When trigonal rubidium potassium gold sulfide (Rb3KAu6S5) (#157) is calculated with r2SCAN+rVV10, the heat of formation is -0.7 eV/atom.

When tetragonal O3PbTi (#99) is calculated with r2SCAN+rVV10, the heat of formation is -2.6 eV/atom. In the lab, it shows a formation enthalpy of -1194 kJ/mol (298 K, Kubaschewski's thermochemical tables).

We ran r²SCAN on orthorhombic CHf4N3 (#47) (remark: doubtful: two programs disagree under PBEsol) and found that its heat of formation is -1.7 eV/atom.

When monoclinic Ge3PbSiSn (#8) (Cm order with 57% unlike pairs) is calculated with SevenNet-0 (machine-learned potential), the heat of formation is 0.2 eV/atom.